Calculated properties

We ran DFT-r2SCAN on Sr3P3O10Cl in Pnma and found that its field gradient Vzz (Cl) is -3.68 ×10²¹ V/m², its field gradient's asymmetry (Cl) is 0.26, its quadrupole coupling size (Cl) is 7.26 MHz and its highest NQR line (Cl) is 3.67 MHz.
When Fe3Al2Si3 in P-1 is calculated with DFT-r2SCAN, the shear modulus is 132 GPa, the Young's modulus is 322 GPa, the Poisson ratio is 0.21, the density is 5.31 g/cm³, the hydrostatic bulk modulus is 187 GPa and the universal anisotropy index is 0.14. In experiments on it, the shear modulus is 102 GPa (polycrystal, 98% dense, ultrasonic sound velocities), the Young's modulus is 249 GPa (polycrystal, 98% dense, ultrasonic sound velocities) and the bulk modulus is 152 GPa (polycrystal, 98% dense, ultrasonic sound velocities).
When HfZrRh4Zn2 in P4/mmm is calculated with DFT-r2SCAN, the states at the Fermi level is 0.17 per eV per atom.
When NaYRuH6 in F-43m (-2.4% biaxial strain in the (111) plane, other dimensions held) is calculated with HSE06+BSE, the energy of the lowest bright exciton is 3.649 eV and the refractive index at 589 nm with excitons is 2.382.
We ran r2SCAN+U on Ti3O5F in P-1 and found that its net magnetic moment is 0.11 μB/atom.
We ran DFT-r2SCAN on FeCuZn4 in Cmmm and found that its width of hyperbolic range is 0.00 eV and its mean interband ε2 from 800 to 2500 nm is 19.
We ran DFT-r2SCAN on Y6RhAg5 in Cmmm and found that its states at the Fermi level per eV per atom of its element (Y 4d) is 0.80, its states at the Fermi level per eV per atom of its element (Rh 4d) is 0.31 and its states at the Fermi level per eV per atom of its element (Ag 4d) is 0.066.
When ZnScAlS4 in Imma (300 K) is calculated with DFT-r2SCAN, the cubic forces at classical thermal displacements percent of harmonic is 18, the four phonon percent of heat carrying phonons scattering is 5 and the tunnelling percent of conductivity is 4.
We ran r2SCAN+U on Na2PbNiF6 in C2/m and found that its hole mass (along b) is 2.5 m_e, its hole mass (at 9° from the normal to the bc plane) is 3.1 m_e and its hole mass (at 9° from c) is 5.7 m_e.
We ran DFT-r2SCAN on CaSc5Pd6 in Cmmm and found that its shear modulus is 35.4 GPa, its Young's modulus is 95.4 GPa, its Poisson ratio is 0.35, its density is 6.80 g/cm³, its hydrostatic bulk modulus is 105 GPa and its universal anisotropy index is 0.06.
When Sm2GeSb in Cmcm is calculated with DFT-r2SCAN, the formation energy is -1.14 eV/atom.
We ran r2SCAN with HSE06 band edges on Al vacancy in CaAlSiO4F in C2/c (remark: further charges may be stable) and found that its zero phonon line (electron capture at charge -2) is 4.00 eV, its relaxation energy (electron capture at charge -2) is 1.39 eV, its mean phonon energy (electron capture at charge -2) is 71 meV, its lower bound on the Huang Rhys factor (electron capture at charge -2) is 19.5, its classical barrier to nonradiative capture (electron capture at charge -2) is 1.22 eV and its emission peak if radiative (electron capture at charge -2) is 2.61 eV.
We ran DD-r2SCANH on CuPbAsO4 in P-1 (+0.75% (001) biaxial strain) (remark: doubtful: a label or description may not fit the structure that was computed) and found that its theoretical smallest direct gap is 4.208 eV.
We ran HSEsol on TaNb3Mo4 in Pmm2 and found that its density of states within about 0.2 eV of the Fermi level is 0.758 states/eV per atom.
We ran r2SCAN+rVV10 on Cs2LaGaCl6 in Fm-3m and found that its electrons per atom (filled shells, Cs 5p) is 6.0, its band centre from the valence band top (filled shells, Cs 5p) is -8.25 eV, its electrons per atom (filled shells, La 5d) is 1.7, its electrons per atom (filled shells, La 4f) is 0.2, its band centre from the valence band top (filled shells, La 4f) is -2.55 eV and its electrons per atom (filled shells, Ga 4s) is 1.9.
We ran r2SCAN+rVV10 with HSE06 band edges on V(O) in kermesite (Sb2OS2) (2i position, fractional coordinates 0.07, 0.91, 0.07) (remark: further charges may be stable) and found that its transition level above valence band (+2/0) is 1.74 eV and its transition level below conduction band (+2/0) is 0.22 eV.